Calculated properties

tetragonal LaNi2GeP (I4mm) | PBEsol | resistivity of a square wire of width 8 nm at room temperature 22.1 uOhm cm
tetragonal NaSrP (P4/nmm) | r2SCAN | Fröhlich coupling constant for electrons 1.18 | large electron polaron binding energy 38.4 meV | Fröhlich polaron coupling constant α_h of valence-band holes 1.48 | binding energy of the large hole polaron 48.3 meV | ⟨ħω_LO⟩ 32 meV | high-frequency dielectric constant ε_∞ used in the polaron model 6.75
monoclinic Bi2FeAlO6 (C2/m) | PBEsol | magnetic moment per atom 0.00 Bohr magnetons per atom
elpasolite Cs2NaYCl6 | PBEsol (remark: without LO-TO splitting) | ω_max(Γ) 285 1/cm [measured: highest zone-centre phonon = 285 cm⁻¹ (Raman spectroscopy)]
KAuF6 (R-3m) | r2SCAN | volume per atom 15.1 Å³ per atom [measured: volume = 14.83 Å³/atom (diffraction)]
monoclinic Mg2Zn3Si4As9 (C2) | r2SCAN | volumetric mass density 4.25 g/cm^3 | E_compound − E_competing phases 53 meV per atom | cohesive energy E_c 3.21 eV per atom | Fermi-level density of states 0.23 per eV per atom
SbAsI4Br2 (P1) | r2SCAN+rVV10 | ΔE_f -0.36 eV per atom
CdTe with 50% ZnTe, doped with 10^16.8 cm⁻³ P, grown at 750 °C with anion share 0.15 and 10^0 bar of hydrogen, annealed at 400 °C | HSE (33% exact exchange) defect energies in mass action (remark: in holes, at the solubility limit) | log₁₀(doping limit/cm⁻³) 18.66
(010) orthorhombic TiGeSi surface (Fdd2), slab thickness = 4.3 Å | WC | N(E) within ~0.2 eV of E_F 0.729 states/eV per atom
Li2CaCd4P4 (R-3m) | r2SCAN | volume per atom 20.6 Å³ per atom
zinc-doped GaP with a dopant concentration of 10^18.5 cm⁻³, annealed at 500 °C after growth at 1000 °C, an anion share of 0.6 and a hydrogen partial pressure of 10^−2 bar | HSE (33% exact exchange) defect energies in mass action | log10 p (cm^-3) 18.34
B2 AgCd | LDA | volume per atom 17.1 Å³ per atom [measured: volume = 18.46 Å³/atom (diffraction)]
trigonal Li2SiN2 (P-3m1) | r2SCAN | volumetric mass density 2.95 g/cm^3 | E_compound − E_competing phases 338 meV per atom | cohesive energy E_c 4.26 eV per atom
cubic Hg3BeTe4 (P-43m) | HSE06 | computed band gap 0.88 eV
hexagonal close-packed Re, -2.4% (0001) biaxial strain | r2SCAN | wavenumber of the lowest-lying optical phonon at the Brillouin zone centre (negative if imaginary) 87.66 1/cm
tetragonal GaBAs2 (P-4m2), -1.2% (001) biaxial strain | HSE06 | computed lowest direct bandgap 1.416 eV
LiF (Fm-3m) | PET-OMAD-S (machine-learned potential) | arithmetic mean of the Voigt and Reuss shear moduli 56.23 GPa | Young's modulus E in the Hill approximation 138.4 GPa | C11 143.2 GPa | C12 56.66 GPa | C44 67.00 GPa | Poisson's ratio ν_H in the Hill approximation 0.230 [measured: shear modulus = 45 GPa, Young's modulus = 110 GPa, C11 = 112 GPa (cubic, single crystal, 298 K), C12 = 42 GPa (single crystal, 300 K), C44 = 63.64 GPa (NaCl type, single crystal, 298 K), Poisson's ratio = 0.23 (polycrystal, 298 K)]
cubic Tl2HfCl6 (Fm-3m) | PBE | computed minimum direct band gap 3.98 eV
1T-PdTe2, uniaxial strain ∥ [11-20]: -1.5% | PBE | volume per atom 25.2 Å³ per atom [measured: unstrained PdTe2 (P-3m1): volume = 23.90 Å³/atom (113 K, diffraction)]
xenotime-type LuPO4 | r2SCAN | volumetric mass density 6.48 g/cm^3 | E_compound − E_competing phases -180 meV per atom | cohesive energy E_c 6.41 eV per atom [measured: density = 6.53 g/cm³]
monoclinic AlO(NO3) (P21/m) | r2SCAN+rVV10 | magnetic moment per atom 0.00 Bohr magnetons per atom
orthorhombic NiV2Br6 (Pnnm) | r2SCAN+rVV10 | volumetric mass density 5.02 g/cm^3 | cohesive energy E_c 3.65 eV per atom
cubic Laves phase SrPd2 | r2SCAN | volume per atom 20.2 Å³ per atom [measured: volume = 19.97 Å³/atom (diffraction)]
monoclinic CaB2O4 (P21), nonmagnetic calculation | r2SCAN+U | volumetric mass density 3.32 g/cm^3 [measured: CaB2O4 (calciborite, Pccn): density = 2.88 g/cm³]